Crystal, Space group, expt., Functional, Result
ThOS (thorium oxysulfide), P4/nmm, "band gap = 2.22 eV (single crystal, single-crystal optical absorption)", HSE06 hybrid DFT, calculated least direct gap 2.00 eV
CuY2KS4, Cmcm, -, HSE06 hybrid DFT, calculated least direct gap 2.05 eV
K3LiS2, R32, -, HSE06 hybrid DFT, calculated least direct gap 3.55 eV
Ta2BaSe3S, Cmm2, -, HSE06 hybrid DFT, calculated least direct gap 0.84 eV
Fe3LiO5, P21, -, r2SCAN meta-GGA, calculated least direct gap 1.98 eV
CrKSe2, R-3m, -, HSE06 hybrid DFT, calculated least direct gap 2.17 eV
AcMgGeH, P-6m2, -, HSE06 hybrid DFT, calculated least direct gap 1.00 eV; density 6.63 g/cm³; energy above competing phases -78 meV/atom
NOClF4, I4cm, -, HSE06+D3, calculated least direct gap 3.73 eV; density 2.31 g/cm³; energy above competing phases -7 meV/atom
demartinite (K2SiF6), P63mc, "K2SiF6 (Fm-3m): optical gap = 9.6 eV (powder, 7.3 K, exciton peak in synchrotron VUV luminescence excitation spectrum); K2SiF6 (hieratite, Fm-3m): density = 2.665 g/cm³ (synthetic)", HSE06 hybrid DFT, calculated least direct gap 9.63 eV; density 2.80 g/cm³; energy above competing phases -59 meV/atom
TlGeI3, R3m, -, HSE06 hybrid DFT, calculated least direct gap 1.44 eV
K2VO2(AsO4), Pmc21, -, r2SCAN meta-GGA, calculated least direct gap 3.58 eV
MoWCaO7, P-1, -, r2SCAN meta-GGA, calculated least direct gap 0.16 eV
LiV3B2O12C2, P-1, -, r2SCAN meta-GGA, calculated least direct gap 0.28 eV
TaTiMn2O6, R3, -, r2SCAN meta-GGA, calculated least direct gap 0.58 eV
β2-ThNa2F6, -, -, PBE0, calculated least direct gap 9.89 eV; density 5.41 g/cm³; energy above competing phases -25 meV/atom
CsCu2InTe3, Ama2, -, HSE06 hybrid DFT, calculated least direct gap 0.40 eV; calculated band gap with spin-orbit coupling 0.33 eV
Pd3NiRb4F12, R-3m, -, r2SCAN+U, calculated least direct gap 2.01 eV
BiTlCs2F6, I4/m, -, r2SCAN+rVV10, calculated least direct gap 3.57 eV
PbGeTe2, R3m, -, r2SCAN+rVV10, calculated least direct gap 1.00 eV
Cs2KTlF6, Fm-3m, -, HSE06 hybrid DFT, calculated least direct gap 6.06 eV; density 4.87 g/cm³; energy above competing phases -20 meV/atom
NaCs2Sb, P63/mmc, -, r2SCANh, calculated least direct gap 1.20 eV; density 3.72 g/cm³
K2TlCl3, Cmmm, -, PBE0, calculated least direct gap 5.68 eV; density 3.83 g/cm³
SrCO3, Ama2, -, HSE06 hybrid DFT, calculated least direct gap 6.78 eV
GaAgTl2F6, Fm-3m, -, HSE06 hybrid DFT, calculated least direct gap 4.71 eV; density 7.01 g/cm³; energy above competing phases -21 meV/atom
Cs2Zn5O6, P-4m2, -, HSE06 hybrid DFT, calculated least direct gap 2.84 eV
LuAlCl6, Pnn2, -, HSE06 hybrid DFT, calculated least direct gap 5.65 eV
TlLiSe, Pnma, -, r2SCAN meta-GGA, calculated least direct gap 1.75 eV
Ca3UN4, I4/mmm, -, r2SCAN+rVV10, calculated least direct gap 1.65 eV
PdRb2C2, P-3m1, "smallest direct gap = 2.77 eV (powder, diffuse reflectance)", HSE06 hybrid DFT, calculated least direct gap 2.44 eV
ScTiO3, Pnma, -, r2SCAN+U, calculated least direct gap 1.11 eV
Li2(OH)2·H2O, Ama2, -, r2SCAN+rVV10, calculated least direct gap 5.14 eV
MnCs2Br5, P4/mmm, -, r2SCAN+U, calculated least direct gap 0.73 eV